Calculations on β-GaSe in P63/mmc (+2% uniaxial strain along [11-20]) with r2SCAN-L yield a calculated bandgap of 1.2 eV. In the lab, unstrained GaSe (hexagonal, P63/mmc) shows a band gap of 2.09 eV. Calculations on rock salt lead(II) telluride in Fm-3m with r2SCAN+rVV10 yield a calculated bandgap of 1.0 eV. Experimentally, PbTe (Fm-3m) has a band gap of 0.31 eV (direct). With r2SCANh, we obtain for antimony tritelluride (Sb<sub>2</sub>Te<sub>3</sub>) in P2<sub>1</sub>/m a calculated bandgap of 0.6 eV. Experiment gives Sb2Te3 (R-3m) a band gap of 0.3 eV (300 K). Calculations on ZnGa<sub>2</sub> in I4/mmm with r2SCAN yield a calculated bandgap of 0.0 eV. With B3LYP, we obtain for RuO2 in P42/mnm a calculated bandgap of 0.8 eV. Experiment gives it a band gap of 0 eV (a metal, no gap). With HSE06, we obtain for potassium lutetium sulfide (KLuS<sub>2</sub>) in R-3m (on the lattice of KInS2) a calculated bandgap of 3.2 eV. Experiment gives KLuS2 (R-3m) an optical gap of 4.03 eV (at room temperature, by photoluminescence excitation, on Eu-doped single-crystalline platelets). With HSE06, we obtain for KMnAs in P4/nmm a calculated bandgap of 1.9 eV. Calculations on Mg<sub>2</sub>ZnTe<sub>3</sub> in Cc with HSE06 yield a calculated bandgap of 2.9 eV. With LMBJ, we obtain for GaAl3P3Sb in Cm a calculated bandgap of 1.0 eV. With HSE06, we obtain for rhenium sulfide selenide (ReSeS) in C2/c a calculated bandgap of 1.9 eV. Experiment gives ReSeS (alloy, P-1) an optical gap of 1.39 eV (exciton peak in optical absorption). Calculations on BaTm2O4 in Pnma with HSE06 (remark: 4f levels left out) yield a calculated bandgap of 4.8 eV. With PBEsol, we obtain for Sc<sub>3</sub>IrO<sub>6</sub> in R-3 (+1% biaxial strain in the (0001) plane, other dimensions held) a calculated bandgap of 2.0 eV. Calculations on pyrochlore Nd<sub>2</sub>Pt<sub>2</sub>O<sub>7</sub> with GW (G0W0 from r2SCAN) (remark: 4f levels left out) yield a calculated bandgap of 2.6 eV. With HSE06, we obtain for La<sub>3</sub>SbO<sub>3</sub> in C2/m a calculated bandgap of 1.3 eV. Calculations on pyrite-type manganese diselenide with HSEsol yield a calculated bandgap of 1.6 eV. Calculations on Sc2TaNbO8 in I-4 with DD-RSH-CAM yield a calculated bandgap of 5.9 eV. With HSE06, we obtain for Ba4PuS6 in R-3c a calculated bandgap of 2.2 eV. With HSEsol+SOC, we obtain for Ge<sub>2</sub>STe (110) in P2<sub>1</sub>/m (13.1 Å film) a calculated bandgap of 1.1 eV. With HSE06, we obtain for SnVCl<sub>6</sub> in P-31c a calculated bandgap of 1.9 eV. Calculations on ZnSnO3 in Amm2 with CAM-B3LYP yield a calculated bandgap of 5.2 eV. Experiment gives ZnSnO3 (R-3) an optical gap of 3.7 eV (at an unstated temperature, by optical absorption). With HSE06, we obtain for potassium copper phosphate (KCuPO<sub>4</sub>) in Cmce a calculated bandgap of 4.0 eV. With revTPSS, we obtain for tantalum mononitride (TaN) in Pm a calculated bandgap of 0.0 eV. In experiments on TaN (ε, hexagonal, P-62m), the band gap is 0 eV (a metal, no gap). With HSE06, we obtain for FeW<sub>6</sub>O<sub>12</sub> in R3 a calculated bandgap of 1.6 eV. With HSE06, we obtain for PtP<sub>2</sub>O<sub>6</sub> in Pmna a calculated bandgap of 4.4 eV. With HSE06, we obtain for TiH2Se2 in C2/m a calculated bandgap of 0.0 eV. With HSE06, we obtain for calcium niobium oxynitride (CaNbO<sub>2</sub>N) in Pmc2<sub>1</sub> a calculated bandgap of 2.8 eV. As measured, CaNbO2N (Pnma) has an optical gap of 1.9 eV (powder, diffuse reflectance onset). Calculations on ilmenite-type ZnTiO3 in R-3 (+1.5% uniaxial strain along [0001]) with B3LYP yield a calculated bandgap of 5.0 eV. In experiments on unstrained ZnTiO3 (R-3), the band gap is 3.06 eV. Calculations on La<sub>2</sub>Sc<sub>2</sub>Ge<sub>2</sub>N in I4/mmm with LDA yield a calculated bandgap of 0.0 eV. Calculations on NbV5W6 in Immm with r2SCAN yield a calculated bandgap of 0.0 eV. With B1WC, we obtain for SrAg2Se2 in C2/c a calculated bandgap of 1.5 eV. With HSE06, we obtain for C7H2Cl3N in P21/c a calculated bandgap of 4.3 eV. With MGGAC, we obtain for ScIn<sub>2</sub>AlN<sub>4</sub> in R-3m (at 8 GPa) a calculated bandgap of 2.6 eV.